DFT results

Crystal  Space group  Case  Functional  Remark  Result  expt.
monoclinic Ga4O8Si  C2/m, no. 12  temp. 600 K  DFT-r2SCAN  -  lattice thermal conductivity along the a axis 3.7 W/m·K; b-axis lattice thermal conductivity 7.7 W/m·K; lattice thermal conductivity along the c axis 4.6 W/m·K  -
tetragonal In5PrRh  P4/mmm, no. 123  -  DFT-r2SCAN  -  praseodymium 5d density of states at the Fermi energy per eV per praseodymium atom 0.38; rhodium 4d density of states at the Fermi energy per eV per rhodium atom 0.29; indium 5s density of states at the Fermi energy per eV per indium atom 0.040; indium 5p density of states at the Fermi energy per eV per indium atom 0.18  -
cubic CoGaMn2  F-43m, no. 216  -  PBEsol+SOC  -  net spin moment 1.82 μ_B/atom  saturation moment per atom = 0.5125 μB (polycrystal, 5 K, SQUID VSM magnetisation)
cubic Al8Cu3Pd  Pm-3m, no. 221  -  DFT-r2SCAN  -  ρ 4.42 g/cm^3; decomposition energy (negative if stable) 3 meV/atom; atomization energy per atom 4.03 eV atom⁻¹; DOS(EF) 0.29 per eV per atom  -
Ba4SrF10  I4/m  holes  HSE06 with spin–orbit coupling  The holes are so heavy that they may hop rather than move in bands, which the calculation assumes  (PF/τ)_max (300 K) 9.2 ×10¹⁰ W/(m K² s); (PF/τ)_max (600 K) 7.6 ×10¹⁰ W/(m K² s); (PF/τ)_max (900 K) 7.1 ×10¹⁰ W/(m K² s)  -
monoclinic HfNa2Se3  C2/m, no. 12  -  DFT-r2SCAN  -  a-axis hole effective mass 0.43 m_e; effective hole mass parallel to b 0.66 m_e; effective mass of holes along c* 4.4 m_e  -
tetragonal Cu2Sb2Sr  I4/mmm, no. 139  -  r²SCAN, from the optical spectrum  -  ħω_p (Drude) 3.41 eV  -
(100)-oriented tetragonal Ag3PdSc4 surface  P4/mmm, no. 123  terminated by PdAg (out of PdAg3) over 4 Sc  DFT-r2SCAN  -  work function φ 3.88 eV  -
monoclinic NbS6Zr2  C2/m, no. 12  -  r²SCAN+rVV10  -  average Bader volume of Zr 12.2 Å3; average Bader volume of Nb 12.4 Å3; average Bader volume of S 26.3 Å3  -
tetragonal NpO6Y2  P42/mnm, no. 136  -  r²SCAN+U  -  formation energy -3.54 eV atom⁻¹  -
PbZr/a-HfSiO4 stack  -  -  r²SCAN with HSE06 band edges  a learned potential made the glass; doubtful  Schottky barrier height for holes 4.744 eV  -
rhombohedral At2Sn2Te  R-3m, no. 166  -  r²SCAN+rVV10  -  one-dimensional r.m.s. amplitude of vibration of tin atoms at 0 K 0.048 angstrom; one-dimensional r.m.s. amplitude of vibration of tellurium atoms at 0 K 0.041 angstrom; one-dimensional r.m.s. amplitude of vibration of astatine atoms at 0 K 0.041 angstrom  -
Sr2Ca2MgZn3  Fmmm  -  DFT-PBEsol  -  DOS within ~0.4 eV of EF 0.762 states/eV per atom; formation energy referenced to the I4/mmm phases of Sr4MgZn3 and Ca4MgZn3 10.81 meV/atom  -
α-Ta2C  P-3m1  -  DFT-r2SCAN  -  K0 273 GPa  -
trigonal Br6CaLaRb  P-31c, no. 163  -  r²SCAN+rVV10  -  electron occupation of the 4p subshell per rubidium atom 6.0; occupied Rb 4p band centre relative to the VBM -8.68 eV; electron occupation of the 5d subshell per lanthanum atom 1.6; electron occupation of the 4f subshell per lanthanum atom 0.2; occupied La 4f band centre relative to the VBM -0.48 eV; electron occupation of the 4p subshell per bromine atom 5.6  -
Cs2AgSnBr5Cl  I4mm  -  DFT-r2SCAN  -  formation energy -1.43 eV atom⁻¹  -
gamma-dicalcium silicate  Pnma, no. 62  aluminum substitutional on silicon  DFT-HSE06  further charges may be stable  zero-phonon line for electron capture in charge state 0 4.80 eV; lattice reorganization energy λ (e⁻ capture, initial q = 0) 1.49 eV; average phonon energy for electron capture in charge state 0 60 meV; lower bound on the Huang–Rhys factor S for electron capture in charge state 0 24.8; classical electron capture barrier for charge state 0 1.84 eV; peak emission energy Eem for electron capture at charge 0 (if radiative) 3.31 eV  -
Sr4GeP4  P42/nmc  -  r²SCAN+rVV10  -  splitting of the top two valence bands 0.00 eV  -
monoclinic C3Ga3Hf4V2  C2/c, no. 15  -  DFT-r2SCAN  -  plasma frequency ωp 2.32 eV; root mean square (RMS) electron velocity on the Fermi surface 2.82 ×10⁵ m/s; product of electrical resistivity ρ and carrier mean free path λ 29.9 ×10⁻¹⁶ Ω m²; smallest principal plasma frequency 1.52 eV; ħω_p (max) 2.65 eV; ρλ product along the best axis 25.0 ×10⁻¹⁶ Ω m²  -
hexagonal Hg7Sn  P-6m2, no. 187  -  r²SCAN+rVV10  -  volume per atom 24.6 Å³/atom  -
trigonal Cl8FrIn3  P-3m1, no. 164  -  r²SCAN+rVV10 shifted to the HSE06 gap  -  n⊥c (λ = 589 nm) 1.68; refractive index n in the crystallographic c direction at λ = 589 nm 1.75  -
Pm-3m Sr3SnO(100) on P6/mmm YCo5(10-10)  -  -  r²SCAN+rVV10  -  work of separation 2.24 J/m2; minimum distance across the interface d_min 2.50 angstrom; contact potential difference V_CPD -1.49 eV  -
monoclinic Ba2Bi2Ga3  C2/m, no. 12  -  r²SCAN+rVV10  -  barium 5d density of states at the Fermi energy per eV per barium atom 0.26; gallium 4s density of states at the Fermi energy per eV per gallium atom 0.12; gallium 4p density of states at the Fermi energy per eV per gallium atom 0.23; bismuth 6s density of states at the Fermi energy per eV per bismuth atom 0.044; bismuth 6p density of states at the Fermi energy per eV per bismuth atom 0.23  -
monoclinic Co3MgNa2O8  C2/m, no. 12  -  r²SCAN+U  -  shortest Co–O bond length 1.86 angstrom; shortest Mg–O bond length 2.00 angstrom; shortest Na–O bond length 2.33 angstrom  -
tetragonal Al2BiTi4  P4/nmm, no. 129  -  DFT-PBEsol  -  volume per atom 17.4 Å³/atom  -
tetragonal ordered Hf0.5Ti0.5Rh  P4/mmm, no. 123  -  DFT-r2SCAN  -  magnitude of the Ti quadrupole coupling constant 2.54 MHz; highest ν_NQR(Ti) 0.543 MHz; EFG Vzz (Rh) -2.85 ×10²¹ V/m²; asymmetry parameter of the electric field gradient at Rh 0.34  -
tetragonal Al9Hf2Li  P4/mmm, no. 123  -  DFT-r2SCAN  -  density of states at the Fermi energy including spin-orbit interaction 0.38 per eV per atom; cohesion energy calculated with SO coupling 4.14 eV atom⁻¹  -
rhombohedral Au2In2Ni3  R-3m, no. 166  -  DFT-r2SCAN  -  electron occupation of the 5p subshell per indium atom 2.4; centre of gravity of the occupied In 5p states with respect to the Fermi energy -3.87 eV  -
rhombohedral AlMg3Y4  R-3m, no. 166  -  DFT-r2SCAN  -  ε2 at 3 eV excluding the intraband (Drude) term 12; ε2 at 5 eV excluding the intraband (Drude) term 5.2  -
orthorhombic GeNaO4Y  Pnma, no. 62  -  DFT-r2SCAN  -  K0 96 GPa  -
hexagonal Pd2Sn3  P63/mmc, no. 194  -  DFT-HSE06  -  DOS within ~0.2 eV of EF 0.267 states/eV per atom  -
alpha-zinc thioaluminate  -  hole transport  r²SCAN with spin–orbit coupling  -  Seebeck coefficient (1e+18 cm⁻³ doping, 300 K) 690 μV/K; Seebeck coefficient (1e+19 cm⁻³ doping, 300 K) 492 μV/K; Seebeck coefficient (1e+20 cm⁻³ doping, 300 K) 294 μV/K; Seebeck coefficient (1e+21 cm⁻³ doping, 300 K) 108 μV/K  -